Simulation summary

orthorhombic ordered Mg₀.₅Cd₀.₅S₀.₂₅Se₀.₂₅Te₀.₅ (space group Pmm2), (001) biaxial strain, ε = +1% by GGA-PBE -> hole conductivity effective mass (directional harmonic mean) 0.316 m₀, E(ε) − E(0) 0.696 meV atom⁻¹, average in-plane stress (tensile positive) 0.406 GPa
rhombohedral ordered Sc₀.₅In₀.₅N (space group R3m) by GGA-PBEsol (remark: doubtful) -> hole conductivity effective mass (directional harmonic mean) 0.936 m₀
antifluorite Na2Se (space group Fm-3m), +2% biaxial strain in the (110) plane by GGA-PBEsol (remark: doubtful) -> hole conductivity effective mass (directional harmonic mean) 0.741 m₀
monoclinic ordered Mg₀.₃₇₅Cd₀.₁₂₅Zn₀.₅O (space group Pm), uniaxially strained by -1% along [001] by GGA-PBEsol -> hole conductivity effective mass (directional harmonic mean) 0.667 m₀, E(ε) − E(0) 0.591 meV atom⁻¹, uniaxial normal stress (compression negative) -1.449 GPa
matlockite-type LaOCl, (100) biaxial strain, ε = +4.5% by PBEsol+D3(BJ) (remark: doubtful) -> hole conductivity effective mass (directional harmonic mean) 1.024 m₀
hexagonal ZnS, (0001) biaxial strain, ε = +1% by revPBE+D3(BJ) -> hole conductivity effective mass (directional harmonic mean) 0.440 m₀, E(ε) − E(0) 1.773 meV atom⁻¹, average in-plane stress (tensile positive) 1.514 GPa [experimental value: unstrained ZnS (P63mc): hole mass = 0.49 m_e (in the basal plane, top)]
perovskite KTaO₃ by GGA-PBE (remark: doubtful) -> hole conductivity effective mass (directional harmonic mean) 1.421 m₀
rhombohedral NaNbN₂ (space group R-3m) by GGA-PBE (remark: doubtful) -> hole conductivity effective mass (directional harmonic mean) 0.321 m₀